{"compound": "Al2Fe6B", "space_group": "P-62m, no. 189", "method": "r²SCAN", "saturation magnetization [T]": 1.63, "P(EF) [%]": -67}
{"compound": "SrBa3P2N6", "space_group": "P-3m1, no. 164", "method": "r²SCAN", "remark": "has imaginary modes", "min. phonon freq. (imag. as negative) [cm^-1]": -71, "maximum phonon frequency [cm^-1]": 1153, "highest longitudinal-optic mode frequency at the Brillouin zone centre [cm^-1]": 1147}
{"compound": "MgSiTeO6", "space_group": "P-31c, no. 163", "system": "at T = 600 K", "method": "r²SCAN", "phonon thermal conductivity in the a direction inside one 100 nm grain [W/m-K]": 6.6, "lattice thermal conductivity κL of an individual 100 nm crystallite along the b axis [W/m-K]": 6.6, "grain-interior phonon thermal conductivity parallel to c at 100 nm grain size [W/m-K]": 2.8}
{"compound": "CaMgTe2", "space_group": "R-3m", "method": "the study of doping limits (r2SCAN+rVV10, against HSE06's band edges)", "p-type pinning energy relative to the VBM [eV]": -0.27, "EC − EF at the n-type doping limit [eV]": 0.25, "max(n-type doping limit below CBM, p-type doping limit above VBM) [eV]": 0.25}
{"compound": "Pt2Gd", "space_group": "Fd-3m, no. 227", "method": "optB88-vdW", "remark": "in its own antiferromagnetic order", "net spin moment [μB per atom]": 0.00, "experimental value": "net moment = 2.33 μB/atom (roughly, by magnetic measurements)"}
{"compound": "Cs2BiC2O6", "space_group": "C2/m, no. 12", "method": "r2SCAN shifted to the HSE06 gap", "long-wavelength index of refraction": 1.77, "electronic part of the relative permittivity (εel)": 3.13, "n(589 nm)": 2.14, "Δn (long-wavelength limit)": 0.210, "refractive-index anisotropy at 589 nm": 1.048, "direct absorption onset at α = 1 μm⁻¹ [eV]": 2.14}
{"compound": "hexagonal perovskite Ta4Ba5O15", "system": "valence-band holes", "method": "HSE06 + spin-orbit coupling", "thermopower at 600 K for a doping level of 1e+18 cm⁻³ [μV/K]": 732, "thermopower at 600 K for a doping level of 1e+19 cm⁻³ [μV/K]": 534, "thermopower at 600 K for a doping level of 1e+20 cm⁻³ [μV/K]": 339, "thermopower at 600 K for a doping level of 1e+21 cm⁻³ [μV/K]": 168}
{"compound": "CsRb2CrO4", "space_group": "I-42m", "method": "r2SCAN+U", "magnitude of the Rb quadrupole coupling constant [MHz]": 32.7, "highest NQR transition frequency for Rb [MHz]": 16.4, "EFG tensor eigenvalue Vzz for Cr [×10²¹ V/m²]": -7.95, "EFG asymmetry (Cr)": 0.00, "magnitude of the Cr quadrupole coupling constant [MHz]": 28.8, "highest NQR transition frequency for Cr [MHz]": 14.4}
{"compound": "OsSbSe", "space_group": "P2_1/c, no. 14", "system": "Se vacancy (V_Se)", "method": "r2SCAN with HSE06 band edges", "remark": "further charges may be stable", "N_unpaired (q = -1)": 1, "N_unpaired (q = -2)": 0.00}
{"compound": "Bi4Au3Y3", "space_group": "I-43d, no. 220", "system": "Y vacancy (V_Y)", "method": "r2SCAN+rVV10 with HSE06 band edges", "remark": "further charges may be stable", "(0/-1) charge transition level above the VBM [eV]": 0.12, "(0/-1) charge transition level below the CBM [eV]": 0.63, "(-1/-3) charge transition level above the VBM [eV]": 0.30, "(-1/-3) charge transition level below the CBM [eV]": 0.44}
{"compound": "Mo3ZrS7Te", "space_group": "Pm", "system": "on the lattice of Mo3VS7Te", "method": "r2SCAN+D3(BJ)", "mean NN distance [angstrom]": 2.431, "mean bond length between the Zr site and its 6 nearest neighbours [angstrom]": 2.500}
{"compound": "MnCoSm2O6", "space_group": "P2_1/c, no. 14", "method": "r2SCAN+U", "EFG tensor eigenvalue Vzz for Co [×10²¹ V/m²]": 10.7, "EFG asymmetry (Co)": 0.24, "magnitude of the Co quadrupole coupling constant [MHz]": 108, "highest NQR transition frequency for Co [MHz]": 23.1, "EFG tensor eigenvalue Vzz for Mn [×10²¹ V/m²]": 0.96, "EFG asymmetry (Mn)": 0.52}